Calculated properties

## Ti2WMoC3 (P1), Nb incorporated on the Mo sublattice, 1-in-4 replacement
rev-vdW-DF2 results
electronic density of states near the Fermi level (within about 0.4 eV): 0.375 states/eV per atom

## Ti2InS (R3m), neutral In vacancy, 28-atom cell
PBEsol results
electronic density of states near the Fermi level (within about 0.4 eV): 0.814 states/eV per atom

## La2Ni8SiGe (Immm)
HISS results
electronic density of states near the Fermi level (within about 0.4 eV): 0.371 states/eV per atom

## Ti5Pd (P4/mmm), neutral Ti interstitial, 24 atoms per supercell
HISS results
electronic density of states near the Fermi level (within about 0.4 eV): 0.624 states/eV per atom

## B6N5Sb (Pmm2)
MS0 results
electronic density of states near the Fermi level (within about 0.4 eV): 0.105 states/eV per atom

## LiFeO2 (I41/amd), moments aligned in the same direction
LDA results
electronic density of states near the Fermi level (within about 0.4 eV): 0.686 states/eV per atom
spin polarization around the Fermi energy: -52.42 %
highest spin magnetic moment among all atomic sites: 2.277 μB
observed: LiFeO2 (tetragonal, I41/amd): ordered moment 4.5 μB (for Fe, 77 K)

## ZrTiSe4 (P2/m), Gd incorporated on the Zr sublattice, 1-in-4 replacement
rVV10 results
electronic density of states near the Fermi level (within about 0.4 eV): 0.249 states/eV per atom
spin polarization around the Fermi energy: 2.63 %
net μ_spin per cell: 6.903 μB
highest spin magnetic moment among all atomic sites: 6.890 μB

## Y6RuIn2 (P31m)
r2SCAN results
electronic density of states near the Fermi level (within about 0.4 eV): 1.106 states/eV per atom

## Cs2AuCdO (P-1)
HSEsol results
electronic density of states near the Fermi level (within about 0.4 eV): 0.150 states/eV per atom

## La4Zn (I4/mmm)
HSE06 results
electronic density of states near the Fermi level (within about 0.4 eV): 1.076 states/eV per atom
highest phonon frequency at q = 0 for the cell used in the calculation: 135.2 cm-1

## Hf3ZrRu4 (Pmmm)
HSE06 results
electronic density of states near the Fermi level (within about 0.4 eV): 0.161 states/eV per atom

## Hf3Ge2 (P4/mbm), Pt incorporated on the Ge sublattice, 1-in-12 replacement
OFR2 results
electronic density of states near the Fermi level (within about 0.4 eV): 0.690 states/eV per atom

## NbMoCr4 (F-43m), neutral vacant Cr site, 24 atoms per supercell
r2SCAN results
electronic density of states near the Fermi level (within about 0.4 eV): 1.067 states/eV per atom

## FeCo2Al (Fm-3m)
r2SCAN results
electronic density of states near the Fermi level (within about 0.4 eV): 0.358 states/eV per atom
spin polarization around the Fermi energy: 4.40 %
highest spin magnetic moment among all atomic sites: 2.898 μB
observed: CoFe0.5Al0.5 (Pm-3m): ordered moment 2.68 μB (film, 10 nm, for Fe, 300 K, XMCD sum rules)

## IrCo2Al3 (P4/mmm), neutral antisite Ir on the Al sublattice (next to 6 Al and 8 Co), 24 atoms per supercell
HSE06 results
electronic density of states near the Fermi level (within about 0.4 eV): 0.221 states/eV per atom
spin polarization around the Fermi energy: 7.21 %
net μ_spin per cell: 9.029 μB
highest spin magnetic moment among all atomic sites: 1.314 μB

## Ta3VS6Se2 (P3m1)
rVV10 results
electronic density of states near the Fermi level (within about 0.4 eV): 0.593 states/eV per atom
highest spin magnetic moment among all atomic sites: 0.903 μB

## Y2Au2In (P4/mbm), neutral vacant Au site, 30 atoms per supercell
HSE06 results
electronic density of states near the Fermi level (within about 0.4 eV): 0.518 states/eV per atom

## L10 ZnPt, lattice fixed to that of MnPt
MS-PBEl results
electronic density of states near the Fermi level (within about 0.4 eV): 0.254 states/eV per atom

## Ni5Al3 (Cmmm)
r2SCAN results
electronic density of states near the Fermi level (within about 0.4 eV): 0.447 states/eV per atom

## β-WP2, Mg incorporated on the W sublattice, 1-in-12 replacement
SOGGA results
electronic density of states near the Fermi level (within about 0.4 eV): 0.231 states/eV per atom

## Ru2Ni5Ge2Si2 (P3m1), Al incorporated on the Ni sublattice (next to 1 Ge, 3 Ni, 6 Ru and 4 Si), 1-in-15 replacement
PBEsol results
electronic density of states near the Fermi level (within about 0.4 eV): 0.526 states/eV per atom

## Fe13Si3 (Pm-3m), Cr incorporated on the Fe sublattice (site 3 of 4), 1-in-26 replacement
PBEsol results
remark: doubtful
electronic density of states near the Fermi level (within about 0.4 eV): 0.938 states/eV per atom
spin polarization around the Fermi energy: 17.89 %
net μ_spin per cell: 39.55 μB
highest spin magnetic moment among all atomic sites: 2.479 μB

## NbO (Pm-3m)
revTPSS results
electronic density of states near the Fermi level (within about 0.4 eV): 0.397 states/eV per atom

## Si8C7Ge (Pmm2)
LDA results
electronic density of states near the Fermi level (within about 0.4 eV): 0.069 states/eV per atom